Ca2AlGaAs2O2 (space group Cm) by hybrid DFT (HSE06) => formation energy from the elements -1.84 eV/atom
trigonal CsLiUCl$_{6}$ (cesium lithium uranium chloride) (space group P312, no. 149) by r2SCAN+U => formation energy from the elements -2.17 eV/atom
cubic Zr-Ni-Cu-Zn compound ZrNiCuZn (space group F$\bar{4}$3m, no. 216) by hybrid DFT (HSE06) (remark: doubtful: it includes the strain energy of another functional's geometry) => formation energy from the elements -0.28 eV/atom
Ba2Ni2O5 (space group I41/amd) by DFT (r2SCAN) => formation energy from the elements -1.89 eV/atom
monoclinic Pd-Pt-Zn compound Pd$_{3}$PtZn$_{6}$ (space group P2$_{1}$/m, no. 11) by DFT (r2SCAN) => formation energy from the elements -0.49 eV/atom
Au2GaAlSe4 (space group I-42m) by DFT (r2SCAN) => formation energy from the elements -0.44 eV/atom
monoclinic AsTeS (space group C2/m, no. 12) by PET-OMAD-S (machine-learned potential) (remark: doubtful: it relaxed to a cell whose proportions differ from the given one's by over 8%) => formation energy from the elements -0.07 eV/atom
tetragonal Ti$_{4}$Ni$_{4}$Si$_{7}$ (titanium nickel silicide) (space group I4/mmm, no. 139) by DFT (r2SCAN) => formation energy from the elements -0.72 eV/atom
RbZnScS3 (space group Cmcm) by r2SCAN+rVV10 => formation energy from the elements -1.68 eV/atom
Zn4Ir2Pr (space group P42/mnm, tetragonal) by DFT (r2SCAN) => formation energy from the elements -0.44 eV/atom
orthorhombic Sc$_{2}$Zr$_{6}$AsP$_{3}$ (space group Amm2, no. 38) by PET-OMAD-S (machine-learned potential) => formation energy from the elements -1.10 eV/atom
δ′-dititanium nitride (space group I4$_{1}$/amd, no. 141) by DFT (r2SCAN) => formation energy from the elements -1.44 eV/atom; vs experiment: Ti2N (P42/mnm): formation enthalpy -397.4 kJ/mol (handbook value quoted as experimental)
monoclinic La$_{2}$ZnPdO$_{6}$ (lanthanum zinc palladium oxide) (space group P2$_{1}$/c, no. 14) by DFT (r2SCAN) => formation energy from the elements -2.42 eV/atom
tetragonal Pb$_{4}$SnSTe$_{4}$ (space group I4mm, no. 107) by TM (remark: doubtful: it includes the strain energy of another functional's geometry) => formation energy from the elements -0.37 eV/atom
tetragonal Mg-Hf-Pd compound Mg$_{3}$HfPd$_{4}$ (space group P4/mmm, no. 123) by PET-OMat-S (machine-learned potential) => formation energy from the elements -0.72 eV/atom
hexagonal Sr-Ca-Al compound SrCa$_{2}$Al$_{6}$ (space group P6/mmm, no. 191) by DFT (r2SCAN) => formation energy from the elements -0.26 eV/atom
trigonal BaLuP$_{2}$O$_{8}$ (space group P$\bar{3}$m1, no. 164) by hybrid DFT (HSE06) (remark: doubtful: it includes the strain energy of another functional's geometry) => formation energy from the elements -2.72 eV/atom
triclinic C$_{15}$H$_{18}$FeLiN (space group P$\bar{1}$, no. 2) by r2SCAN+rVV10 => formation energy from the elements -0.03 eV/atom
monoclinic BaSn$_{2}$O$_{3}$ (barium tin oxide) (space group C2/c, no. 15) by DFT (r2SCAN) => formation energy from the elements -1.97 eV/atom
tetragonal KF$_{5}$ (potassium fluoride) (space group I4$_{1}$/amd, no. 141) by PET-MAD-S 1.6 (machine-learned potential) (remark: doubtful: it relaxed to a cell whose proportions differ from the given one's by over 8%) => formation energy from the elements -0.96 eV/atom
Cs2TiSe3 (space group Cmcm) by DFT (r2SCAN) => formation energy from the elements -1.51 eV/atom
CaCuZnGe2 (space group I-4m2) by DFT (r2SCAN) => formation energy from the elements -0.42 eV/atom
orthorhombic Ti$_{3}$Ru$_{2}$Ir$_{3}$Si$_{2}$O$_{20}$ (space group Cmmm, no. 65) by r2SCAN+U => formation energy from the elements -2.12 eV/atom
monoclinic TlZrS$_{2}$F (space group P2$_{1}$/m, no. 11) by DFT (r2SCAN) => formation energy from the elements -1.97 eV/atom
orthorhombic Mo-Pd-Pt compound MoPdPt (space group Pmmn, no. 59) by DFT (r2SCAN) => formation energy from the elements -0.24 eV/atom
Cs2KOBr (space group P4/mmm) by r2SCAN+D4 => formation energy from the elements -1.53 eV/atom
monoclinic Ta$_{5}$N$_{8}$F (space group C2/m, no. 12) by DFT (r2SCAN) => formation energy from the elements -1.45 eV/atom
tetragonal SrCaWMoO$_{8}$ (space group I$\bar{4}$, no. 82) by DFT-PBEsol => formation energy from the elements -2.65 eV/atom
tetragonal CaLa$_{2}$MgO (calcium lanthanum magnesium oxide) (space group P4/mmm, no. 123) by r2SCAN+rVV10 => formation energy from the elements -1.28 eV/atom
orthorhombic Ca-Ni compound Ca$_{2}$Ni (space group Pnma, no. 62) by DFT (r2SCAN) => formation energy from the elements -0.08 eV/atom
BaGa2Se4 (space group Cccm) by r2SCAN+rVV10 => formation energy from the elements -1.27 eV/atom
tetragonal In-Bi compound In$_{8}$Bi (space group I4/mmm, no. 139) by DFT (r2SCAN) => formation energy from the elements 0.02 eV/atom